| compound | symmetry | theory | result | measured |
|---|---|---|---|---|
| BeCO3 | No. 136 | HSE06 hybrid DFT | calculated min. direct gap 7.68 eV | - |
| SrPtXe2F6 | Fm-3m | r2SCAN meta-GGA | calculated min. direct gap 2.58 eV | - |
| Na2SrTa2O7 | No. 139 | HSE06 hybrid DFT | calculated min. direct gap 4.29 eV | - |
| InSeBr | No. 31 | HSE06 hybrid DFT | calculated min. direct gap 2.52 eV | - |
| CsYO2 | No. 194 | HSE06 hybrid DFT | calculated min. direct gap 4.50 eV; ρ 5.74 g/cc; signed distance to the hull of all other phases (positive above) -25 meV per atom | - |
| LiMgH3 | R3c | HSE06 hybrid DFT | calculated min. direct gap 5.45 eV | - |
| Ga2SnSe3 | No. 156 | HSE06 hybrid DFT | calculated min. direct gap 1.57 eV | - |
| Tl2Pb2O3 | No. 199 | r2SCAN meta-GGA | calculated min. direct gap 2.66 eV | - |
| KFeO3 | No. 194 | r2SCAN+U | calculated min. direct gap 1.32 eV | - |
| RhO(OH) | No. 160 | r2SCAN meta-GGA | calculated min. direct gap 1.87 eV | - |
| RbPb2IO6 | No. 146 | HSE06 hybrid DFT | calculated min. direct gap 3.44 eV | - |
| RhVO4 | I41md | HSE06 hybrid DFT | calculated min. direct gap 1.37 eV | - |
| CuZn3BS5 | P1 | HSEsol | calculated min. direct gap 3.29 eV; ρ 4.22 g/cc | - |
| Na5Co2H13 | No. 38 | DFT (PBE) | calculated min. direct gap 1.50 eV | - |
| KScBr4 | No. 14 | r2SCAN meta-GGA | calculated min. direct gap 3.00 eV | - |
| NaAlSiS4 | No. 23 | HSEsol | calculated min. direct gap 4.32 eV; ρ 2.17 g/cc; signed distance to the hull of all other phases (positive above) -7 meV per atom | - |
| Mg3AlN3 | No. 160 | r2SCANh | calculated min. direct gap 3.29 eV; ρ 2.87 g/cc; signed distance to the hull of all other phases (positive above) 72 meV per atom | Mg3AlN3 (hexagonal): density = 2.8 g/cm³ |
| Pb7O4(BO3)Br3 | No. 15 | HSE06 hybrid DFT | calculated min. direct gap 2.85 eV | - |
| Mg3ZnO4 | I4/mmm | HSE06 hybrid DFT | calculated min. direct gap 5.47 eV; ρ 4.46 g/cc; signed distance to the hull of all other phases (positive above) 29 meV per atom | - |
| orthorhombic CsCu5S3 | - | r2SCAN meta-GGA | calculated min. direct gap 0.58 eV | band gap = 1.41 eV (UV-vis diffuse reflectance) |
| orthorhombic BaPbO3 | - | HSE06 hybrid DFT | calculated min. direct gap 0.50 eV | - |
| TlInCl2 | No. 225 | HSE06 hybrid DFT | calculated min. direct gap 2.12 eV | - |
| Be2Al2O5 | No. 36 | HSE06 hybrid DFT | calculated min. direct gap 6.64 eV | - |
| CrMoSb2O6 | No. 146 | HSE06 hybrid DFT | calculated min. direct gap 2.30 eV | - |